[DFT-r2SCAN] LiAg3Te2 [C2/m]: nearest neighbours (Ag–Te) = 2.75 Å, nearest neighbours (Li–Te) = 2.91 Å
[r2SCAN+rVV10] Li₂Ba₂USe₅ [C2/m]: volume = 27.2 Å³/atom
[DFT-HSE06] ReB2-type RuB2 [P63/mmc], -1% uniaxial strain along [0001]: lowest optical phonon at the zone centre (negative if imaginary) = 184.0 cm⁻¹
[DFT-PBEsol] SrPdSb [P6₃/mmc]: formation energy = -0.89 eV/atom
[DFT-r2SCAN] Na₂LiAu₃ [P6₃/mmc] (remark: metallic, and in good metals electrons carry most of the heat): bulk over shear modulus = 2.35, longitudinal sound speed = 3.10 km/s, transverse sound speed = 1.61 km/s, mean sound speed = 1.81 km/s, Debye temperature = 201 K, minimum lattice thermal conductivity = 0.49 W/(m K)
[DFT-r2SCAN] Ti2C [Fd-3m], at 600 K: median free path (heat carriers) = 67 nm, median speed (heat carriers) = 4.5 km/s, median lifetime (heat carriers) = 16 ps
[DFT-r2SCAN] C15H13FO2 [P-1]: r2SCAN gap without the coupling = 3.31 eV
[DFT-r2SCAN] Zr₃IrPd [Cmcm]: plasma frequency = 2.96 eV, rms Fermi velocity = 2.58 ×10⁵ m/s, resistivity times mean free path = 16.6 ×10⁻¹⁶ Ω m², lowest plasma frequency = 2.79 eV, highest plasma frequency = 3.12 eV, resistivity times mean free path along best axis = 14.9 ×10⁻¹⁶ Ω m²
[DFT-r2SCAN] Ca₃PtZn₈ [R3̄m]: mean interband ε2 from 800 to 2500 nm = 48
[r2SCAN+rVV10] V₂GaC(0001)/ZnSiN₂(120) interface: shortest distance across = 1.89 Å, interface dipole = 0.487 eV
[RPA+ on r2SCAN's orbitals] zircon-type HfSiO₄, Heᵢ migration, charge state 0 (remark: this method missed its lab check): migration barrier (along [0 0 1]) = 0.06 eV
[DFT-r2SCAN] Mg₃HfAu₄ [P4/mmm]: states at Fermi level with spin-orbit coupling = 0.39 per eV per atom
[r2SCAN+rVV10] TeO₂ [P1̄]: highest phonon frequency = 757 cm-1, highest longitudinal phonon frequency at gamma = 755 cm-1, mean phonon frequency = 327 cm-1, Debye temperature of the mean phonon frequency = 627 K, widest phonon gap = 0 cm-1, zero point energy = 60.8 meV/atom; vs expt.: TeO2 (P43212): Debye temperature 232 K (calorimetric, specific heat down to 0.06 K)
[r2SCAN+rVV10] amorphous Ga29In29Sn28Hf14 oxide (remark: a learned potential made the glass): density = 6.767 g/cm³, Young's modulus = 119.027 GPa, mean coordination of the cations = 5.524, mean bond length = 2.058 Å, formation energy = -2.114 eV/atom
[DFT-r2SCAN] B₄TeO₈ [C2/c], T = 300 K: lattice thermal conductivity within one 100 nm grain (a) = 5.3 W/(m K), lattice thermal conductivity within one 100 nm grain (b) = 6.7 W/(m K), lattice thermal conductivity within one 100 nm grain (c) = 6.9 W/(m K)
[r2SCAN+rVV10] PtO2 [R-3m]: field gradient Vzz (O) = -8.20 ×10²¹ V/m², field gradient's asymmetry (O) = 0.00, quadrupole coupling size (O) = 5.07 MHz, highest NQR line (O) = 1.52 MHz